formula; symmetry; system; measured; theory; remark; result
InP1−xAsx (x = 0.622); F-43m; disordered solid solution; -; r2SCAN+rVV10; -; "average In–P nearest-neighbor distance 2.56 angstrom; average In–As nearest-neighbor distance 2.63 angstrom"
C1b MnNiSb; -; -; ordered moment 3.79 μB (for Mn, at 15 K, by polarised neutron scattering), saturation magnetisation 0.929 T (C1b); DFT (r2SCAN); -; "maximum local magnetic moment 3.88 μB; μ_0M_s 0.93 T; abs(P(EF)) 56 %; energy advantage of parallel spin alignment over the best alternative arrangement 162 meV per magnetic atom"
YNb3S6; P63/mcm; -; -; DFT (r2SCAN); -; "shear modulus 58.4 GPa; elastic modulus 145 GPa; negative ratio of transverse to axial strain 0.24; D_calc 4.60 g/cm³; bulk modulus B 91.4 GPa; Ranganathan–Ostoja-Starzewski anisotropy index 0.11"
HgCu4; I4/m; +2% uniaxial strain along [110], other dimensions held; -; r2SCAN+SOC; -; density of states N(E) averaged over approximately EF ± 0.2 eV 0.278 states/eV per atom
TaRh; Cmcm; -; -; PET-MAD-S 1.6 (machine-learned potential); -; Debye temperature from elastic constants 258.1 K
potassium metasilicate; P21/c; -; K2SiO3 (phase not stated): formation enthalpy -372.5 kcal/mol (298 K, crystalline, from the elements); B3LYP; it relaxed far from the starting structure; E_f -2.52 eV/atom
wolframite-type scandium tantalate; P2/c; -; -; hybrid DFT (HSE06); without LO-TO splitting; highest-frequency Γ mode without LO–TO splitting 840 cm⁻¹
CoRh6Zn; C2/m; -; -; DFT (r2SCAN); -; "abs(CQ) for Zn 0.461 MHz; highest pure quadrupole resonance frequency of zinc 0.124 MHz"
Fe2SiN3; Cmc21; -; -; DFT (r2SCAN); -; total magnetic moment per atom 0.00 Bohr magnetons per atom
Cu17In2; R-3m; Ni substituting for Cu (14-fold site), 1 in 34; -; r2SCAN+rVV10; -; density of states N(E) averaged over approximately EF ± 0.4 eV 0.347 states/eV per atom
scandium(III) telluride; C2/c; at 2 GPa; Sc2Te3 (phase not stated) at ambient pressure: density 5.29 g/cm³; DFT (r2SCAN); -; "lattice parameter a 7.118 angstrom; unit cell dimension b 12.27 angstrom; lattice constant c 7.042 angstrom; D_calc 5.415 g/cm³; average nearest-neighbour interatomic distance 2.881 angstrom; shortest Te–neighbor distance in the first coordination shell 2.874 angstrom"
Sn2Ge3SiN8; R3m; +1.5% uniaxial strain along [0001]; -; r2SCANh; -; calculated energy gap 2.53 eV
Nb2C; P-3m1; +1.6% biaxial strain in the (10-10) plane; unstrained NbC0.5 (alloy, orthorhombic): band gap 0 eV (a metal, no gap); hybrid DFT (HSE06); -; calculated energy gap 0.00 eV
interface of InxAl1−xP (x = 0.625) with InxAl1−xAs (x = 0.125), coherently strained to (001)-oriented GaAs; -; -; -; HSE06+SOC; -; "conduction-band edge of the second layer above that of the first layer -0.097 eV; valence-band edge of the first layer above that of the second layer -0.220 eV; calculated energy gap of the first layer 2.185 eV; calculated energy gap of the second layer 1.869 eV"
interface of InxGa1−xAs (x = 0.5625) with InAs1−xPx (x = 0.4375), coherently strained to (001)-oriented InP; -; -; -; HSE06+SOC; -; "conduction-band edge of the second layer above that of the first layer 0.067 eV; valence-band edge of the first layer above that of the second layer 0.098 eV; calculated energy gap of the first layer 0.601 eV; calculated energy gap of the second layer 0.767 eV"
Sc4O4Se3; Amm2; -; -; DFT (r2SCAN); -; V/N 15.3 A^3/atom
Sr2PtBiN; P4/mmm; -; -; r2SCAN+rVV10; -; "width of the hyperbolic region 2.08 eV; average interband ε₂ between 800 and 2500 nm 4.8"
a-Ta0.77Ge0.13Bi0.1Ox; -; -; -; r2SCAN with HSE06's shift; a learned potential made the glass; "calculated Tauc gap energy ET 4.566 eV; n at 633 nm 2.054"
Bi4SnTe7; P-3m1; -; -; r2SCAN+rVV10; -; bulk modulus 32 GPa
MgCd4Ge2Te4Se3; P3m1; -; -; r2SCAN+rVV10; -; calculated energy gap 1.07 eV
In0.875Al0.125As/InAs0.6875P0.3125 on InP(001); -; -; -; HSE06+SOC; -; "conduction-band edge of the second layer above that of the first layer -0.029 eV; valence-band edge of the first layer above that of the second layer 0.060 eV; calculated energy gap of the first layer 0.600 eV; calculated energy gap of the second layer 0.631 eV"
BaCoSeSO8; Cm; -; -; DFT (r2SCAN); -; "D_calc 4.200 g/cm³; average nearest-neighbour interatomic distance 1.695 angstrom; unit cell dimension b 5.398 angstrom; mean bond length at the S site for 4-fold coordination 1.479 angstrom; mean bond length at the Se site for 4-fold coordination 1.657 angstrom"
Pt2Sn; Pnma; -; -; DFT (r2SCAN); -; "volume-normalised absorption cross-section of a small spherical particle in water over 400–700 nm 15 μm²/μm³; volume-normalised absorption cross-section of a small spherical particle in water over 700–1350 nm 4.8 μm²/μm³"
Sr2Ti3O8; C2/m; Sr 3d5/2 core level; -; hybrid DFT (HSE06); -; core-level-to-VBM binding energy difference 128.88 eV
Ga34Ge3S35; Cm; -; -; HSE06+D3; -; "calculated electronic band gap Eg with SOC included 1.43 eV; D_calc 4.05 g/cm³; formation energy with respect to competing phases 56 meV atom⁻¹"
cubic hafnium pyrovanadate; Pa-3; -; -; DFT (r2SCAN); -; "elastic stiffness constant C11 139 GPa; elastic stiffness constant C12 48.2 GPa; elastic stiffness constant C44 28.1 GPa"
cubic CuI(110) covered by orthorhombic Ba2ZnAs2(110); -; -; -; r2SCAN+rVV10; -; "work of interfacial separation 0.594 J/m2; shortest interfacial contact distance 2.29 angstrom; interfacial dipole -1.23 eV"
pseudowollastonite-type YSiO2N; C2/c; -; -; PBEsol ΔSCF, scaled to measurement; -; predicted lowest Ce³⁺ 4f → 5d excitation energy 3.45 eV
CsLaSe4; P4/nbm; -; -; r2SCAN+rVV10; -; average electron effective mass 0.53 mₑ
ordered Mo0.5W0.5Al5; P312; 1 + 1 superlattice; -; hybrid DFT (HSE06); -; E_f -0.23 eV/atom
Zr3ZnIn2; P4/mmm; -; -; DFT (r2SCAN); -; calculated energy gap 0.00 eV
K3UCl6; P21/c; -; -; r2SCAN+U; -; "me* at 13° from the ab-plane normal 36 mₑ; electron effective mass me* along the b direction 46 mₑ; effective mass of electrons at an angle of 13° to the crystallographic a axis 50 mₑ"